Crystal, Symmetry, Theory, Result, experimental value
Al2CS, I-42d, PET-OMAD-S (machine-learned potential), lowest zone-center optical phonon frequency (negative if imaginary) 181.8 1/cm; directionally averaged linear coefficient of thermal expansion (CTE) at 300 K 3.830 ppm/K; average Grüneisen parameter at 300 K 0.642; C_p at 300 K 74.00 J/(mol K); entropy at 298.15 K 67.20 J/(mol K), -
chalcopyrite cadmium tin phosphide (CdSnP2), -, DFT-r2SCAN, lowest zone-center optical phonon frequency (negative if imaginary) 59.84 1/cm; directionally averaged linear coefficient of thermal expansion (CTE) at 300 K 4.998 ppm/K; average Grüneisen parameter at 300 K 0.663; C_p at 300 K 90.88 J/(mol K); entropy at 298.15 K 131.16 J/(mol K), standard entropy 150.7 J/(mol K)
CsK2Bi, #225, DFT-PBEsol, lowest zone-center optical phonon frequency (negative if imaginary) 41.12 1/cm; directionally averaged linear coefficient of thermal expansion (CTE) at 300 K 45.55 ppm/K; average Grüneisen parameter at 300 K 1.721; C_p at 300 K 105.64 J/(mol K); entropy at 298.15 K 225.80 J/(mol K), -
Sc2AgSn, #225, DFT-r2SCAN, lowest zone-center optical phonon frequency (negative if imaginary) 85.92 1/cm; directionally averaged linear coefficient of thermal expansion (CTE) at 300 K 14.12 ppm/K; average Grüneisen parameter at 300 K 1.845; C_p at 300 K 100.36 J/(mol K); entropy at 298.15 K 164.60 J/(mol K), -
BaSrSi, #62, DFT-r2SCAN, lowest zone-center optical phonon frequency (negative if imaginary) 44.62 1/cm; directionally averaged linear coefficient of thermal expansion (CTE) at 300 K 15.80 ppm/K; average Grüneisen parameter at 300 K 1.243; C_p at 300 K 73.83 J/(mol K); entropy at 298.15 K 131.19 J/(mol K), -
VCr2, #139, DFT-PBEsol, lowest zone-center optical phonon frequency (negative if imaginary) 252.2 1/cm; directionally averaged linear coefficient of thermal expansion (CTE) at 300 K 6.250 ppm/K; CTE perpendicular to c at 300 K 6.210 ppm/K; linear thermal expansion coefficient parallel to the c axis at 300 K 6.332 ppm/K; average Grüneisen parameter at 300 K 1.522; C_p at 300 K 67.05 J/(mol K), -
NiAs-type magnesium selenide (MgSe), -, PET-OMAD-S (machine-learned potential), lowest zone-center optical phonon frequency (negative if imaginary) 123.6 1/cm; directionally averaged linear coefficient of thermal expansion (CTE) at 300 K 17.00 ppm/K; CTE perpendicular to c at 300 K 15.45 ppm/K; linear thermal expansion coefficient parallel to the c axis at 300 K 20.09 ppm/K; average Grüneisen parameter at 300 K 1.655; C_p at 300 K 48.12 J/(mol K), "MgSe (rock salt, Fm-3m): heat capacity 47.98 J/(mol K) (298 K)"
calcium pyroniobate (Ca2Nb2O7), #12, DFT-r2SCAN, lowest zone-center optical phonon frequency (negative if imaginary) 80.68 1/cm; directionally averaged linear coefficient of thermal expansion (CTE) at 300 K 2.713 ppm/K; average Grüneisen parameter at 300 K 0.363; C_p at 300 K 209.9 J/(mol K); entropy at 298.15 K 223.9 J/(mol K), "Ca2Nb2O7 (P21): standard entropy 212.4 J/(mol K) (298.15 K, relaxation calorimetry); Ca2Nb2O7 (phase not stated): heat capacity 218.1 J/(mol K) (298.15 K)"
TaRhSn, #216, PET-OMAD-S (machine-learned potential), lowest zone-center optical phonon frequency (negative if imaginary) 166.2 1/cm; directionally averaged linear coefficient of thermal expansion (CTE) at 300 K 7.004 ppm/K; average Grüneisen parameter at 300 K 1.789; C_p at 300 K 71.55 J/(mol K); entropy at 298.15 K 100.23 J/(mol K), -
Nb3Au, #223, DFT-r2SCAN, lowest zone-center optical phonon frequency (negative if imaginary) 78.53 1/cm; directionally averaged linear coefficient of thermal expansion (CTE) at 300 K 7.782 ppm/K; average Grüneisen parameter at 300 K 1.946; C_p at 300 K 100.80 J/(mol K); entropy at 298.15 K 152.80 J/(mol K), -
Al5P3As2, #44, PET-OMAD-S (machine-learned potential), lowest zone-center optical phonon frequency (negative if imaginary) 75.81 1/cm; directionally averaged linear coefficient of thermal expansion (CTE) at 300 K 2.855 ppm/K; average Grüneisen parameter at 300 K 0.398; C_p at 300 K 213.3 J/(mol K); entropy at 298.15 K 246.4 J/(mol K), -
GeO2, Pna21, DFT-r2SCAN, lowest zone-center optical phonon frequency (negative if imaginary) 83.50 1/cm; directionally averaged linear coefficient of thermal expansion (CTE) at 300 K 7.136 ppm/K; average Grüneisen parameter at 300 K 0.233; C_p at 300 K 52.50 J/(mol K); entropy at 298.15 K 58.83 J/(mol K), "GeO2 (amorphous): linear thermal expansion coefficient 7.7 10⁻⁶/K, Grüneisen parameter 0.2 (293 K); GeO2 (hexagonal, P3121): heat capacity 12.45 cal/(mol K) (298.15 K); GeO2 (tetragonal, P42/mnm): standard entropy 39.71 J/(mol K) (298 K)"